When ordered In0.25Al0.75P0.5Sb0.5 (Cmm2) is calculated with PET-MAD-S 1.6 (machine-learned potential), the min. optical phonon freq. at Γ (imag. as negative) is 58.86 cm^-1, the isotropic average of the lattice thermal conductivity tensor at room temperature is 17.34 W m⁻¹ K⁻¹ and the κl,avg (300 K, no isotope scattering) is 17.53 W m⁻¹ K⁻¹.

We ran PET-MAD-S 1.6 (machine-learned potential) on F6LiSrZn (P312) and found that its min. optical phonon freq. at Γ (imag. as negative) is 89.67 cm^-1.

When BaN2Ti (I-42d) (under an applied pressure of 10 GPa) is calculated with DFT-PBEsol, the min. optical phonon freq. at Γ (imag. as negative) is 83.06 cm^-1, the mean high-frequency relative permittivity is 8.147, the polarization-averaged long-wavelength refractive index is 2.854 and the Δn (ne − no) is -0.240.

We ran DFT-PBEsol on ZnS (P3m1) and found that its min. optical phonon freq. at Γ (imag. as negative) is 33.10 cm^-1, its isotropic average of the lattice thermal conductivity tensor at room temperature is 30.52 W m⁻¹ K⁻¹, its 300 K lattice thermal conductivity (LTC) transverse to the c axis is 31.78 W m⁻¹ K⁻¹, its lattice thermal conductivity in the c direction at room temperature is 27.99 W m⁻¹ K⁻¹ and its κl,avg (300 K, no isotope scattering) is 33.86 W m⁻¹ K⁻¹. When ZnS (F-43m) is measured, the thermal conductivity is 18.6 W/(m K) (polycrystal, 99.99% dense, 300 K, steady-state longitudinal heat flow). When ZnS (cubic, F-43m) is measured, the thermal conductivity is 0.27 W/(cm K) (300 K). When ZnS (wurtzite, P63mc) is measured, the thermal conductivity is 27 W/(m K) (in the basal plane).

When CuGaMgPd (F-43m) is calculated with DFT-HSE06, the min. optical phonon freq. at Γ (imag. as negative) is 105.5 cm^-1.

We ran DFT-HSE06 on TiIrRhPt (Pmmm) (+1.5% uniaxial strain along [100]) and found that its min. optical phonon freq. at Γ (imag. as negative) is 126.0 cm^-1.

When Bi3SbSe6 (R3m) is calculated with r²SCAN+D3(BJ), the min. optical phonon freq. at Γ (imag. as negative) is 16.27 cm^-1.

When ordered Mg0.2Cd0.8S0.4Se0.6 (Imm2) ((001) biaxial strain, ε = -1.5%) is calculated with DFT-r2SCAN, the min. optical phonon freq. at Γ (imag. as negative) is 34.70 cm^-1, the mean high-frequency relative permittivity is 5.613 and the polarization-averaged long-wavelength refractive index is 2.369.

When Ba2HgGe (Fm-3m) (on the lattice of Sr2HgGe) is calculated with DFT-r2SCAN, the min. optical phonon freq. at Γ (imag. as negative) is 69.20 cm^-1.

We ran MACE-MPA-0 (machine-learned potential) on Ba2InO6Ru (Fm-3m) (remark: not the ground state) and found that its min. optical phonon freq. at Γ (imag. as negative) is 18.49 cm^-1.

When As4Ge3 (I-43d) is calculated with DFT-r2SCAN, the min. optical phonon freq. at Γ (imag. as negative) is 54.45 cm^-1.

When ordered In0.4Al0.6As0.6P0.4 (Imm2) (under an applied pressure of 4 GPa) is calculated with DFT-PBEsol, the min. optical phonon freq. at Γ (imag. as negative) is 47.33 cm^-1.

We ran DFT-r2SCAN on TiSn2C3 (P63mc) and found that its min. optical phonon freq. at Γ (imag. as negative) is 46.84 cm^-1, its isotropic average of the lattice thermal conductivity tensor at room temperature is 77.68 W m⁻¹ K⁻¹, its 300 K lattice thermal conductivity (LTC) transverse to the c axis is 96.39 W m⁻¹ K⁻¹, its lattice thermal conductivity in the c direction at room temperature is 40.25 W m⁻¹ K⁻¹ and its κl,avg (300 K, no isotope scattering) is 104.3 W m⁻¹ K⁻¹.

We ran DFT-HSE06 on Ag2MgSe4Sn (I-42m) ((100) biaxial strain, ε = -0.5%) and found that its min. optical phonon freq. at Γ (imag. as negative) is 37.84 cm^-1.

We ran PET-OMat-S (machine-learned potential) on ordered Cs0.5K0.5Br0.5I0.5 (R3m) and found that its min. optical phonon freq. at Γ (imag. as negative) is 48.01 cm^-1.

We ran r²SCAN+D3(BJ) on Hf2Se2Te4Zr (P3m1) (uniaxial strain ∥ [11-20]: +1.6%, transverse dimensions constant) and found that its min. optical phonon freq. at Γ (imag. as negative) is 16.12 cm^-1.

When Ca6S5Te (C2/m) is calculated with PET-OMAD-S (machine-learned potential), the min. optical phonon freq. at Γ (imag. as negative) is 97.53 cm^-1.

When CuGa3Ge2Mg3 (P-62m) is calculated with DFT-PBEsol, the min. optical phonon freq. at Γ (imag. as negative) is 75.34 cm^-1, the ρph(300 K) in the ab plane is 18.11 uOhm cm, the phonon-limited resistivity along the c axis at room temperature is 13.84 uOhm cm, the electron-phonon coupling parameter is 0.462 and the electron MFP at room temperature is 9.411 nm.

We ran DFT-PBEsol on 2H delafossite AgAlO2 ((0001) biaxial strain, ε = +2%) and found that its min. optical phonon freq. at Γ (imag. as negative) is 49.69 cm^-1, its isotropic average of the lattice thermal conductivity tensor at room temperature is 32.28 W m⁻¹ K⁻¹, its 300 K lattice thermal conductivity (LTC) transverse to the c axis is 31.15 W m⁻¹ K⁻¹, its lattice thermal conductivity in the c direction at room temperature is 34.54 W m⁻¹ K⁻¹ and its κl,avg (300 K, no isotope scattering) is 32.61 W m⁻¹ K⁻¹.

We ran DFT-PBEsol on InGaP2 (P3m1) (at 0.5 GPa) and found that its min. optical phonon freq. at Γ (imag. as negative) is 59.91 cm^-1, its isotropic average of the lattice thermal conductivity tensor at room temperature is 40.76 W m⁻¹ K⁻¹, its 300 K lattice thermal conductivity (LTC) transverse to the c axis is 42.61 W m⁻¹ K⁻¹, its lattice thermal conductivity in the c direction at room temperature is 37.05 W m⁻¹ K⁻¹ and its κl,avg (300 K, no isotope scattering) is 41.92 W m⁻¹ K⁻¹.

We ran DFT-PBEsol on Ag2ZnSiS4 (I-42m) and found that its min. optical phonon freq. at Γ (imag. as negative) is 50.22 cm^-1.

When ordered Al0.25Ga0.75P (P3m1) (sheared by +1.8% between the [0001] and [1-100] axes) is calculated with DFT-PBEsol, the min. optical phonon freq. at Γ (imag. as negative) is 62.38 cm^-1.

When wurtzite BP (+2.25% biaxial strain parallel to (11-20), zero out-of-plane strain) is calculated with DFT-r2SCAN, the min. optical phonon freq. at Γ (imag. as negative) is 226.2 cm^-1.

We ran DFT-PBEsol on BiGa2Ir4Nb4Sb (I-4) and found that its min. optical phonon freq. at Γ (imag. as negative) is 89.03 cm^-1.

When Co4AlIn2Ge (Pmmm) (+1.5% biaxial strain in the (001) plane) is calculated with CHGNet 0.3.0 (machine-learned potential), the min. optical phonon freq. at Γ (imag. as negative) is -108.1 cm^-1.

We ran SOGGA on Cs3NaSe (Pm-3m) and found that its min. optical phonon freq. at Γ (imag. as negative) is 22.25 cm^-1 and its Δn (ne − no) is 0.000.

When LaMo5 (P4/mmm) is calculated with DFT-HSE06, the min. optical phonon freq. at Γ (imag. as negative) is 55.71 cm^-1.

When K2Mg2O7Si2 (P-31m) (under an applied pressure of 1.5 GPa) is calculated with DFT-r2SCAN, the min. optical phonon freq. at Γ (imag. as negative) is 140.8 cm^-1.

When NiPd2V (P4/mmm) (in the VPd2Au lattice) is calculated with DFT-PBEsol, the min. optical phonon freq. at Γ (imag. as negative) is 80.33 cm^-1.

When Hg3Mg3S5Te (P3m1) is calculated with DFT-r2SCAN, the min. optical phonon freq. at Γ (imag. as negative) is 10.59 cm^-1.

We ran DFT-PBEsol on InNi3 (P63/mmc) ((11-20) biaxial strain, ε = +4.5%) and found that its min. optical phonon freq. at Γ (imag. as negative) is 83.40 cm^-1.

When ordered SnS0.5Se0.25Te0.25 (P4mm) is calculated with SevenNet-0 (machine-learned potential), the min. optical phonon freq. at Γ (imag. as negative) is -91.01 cm^-1.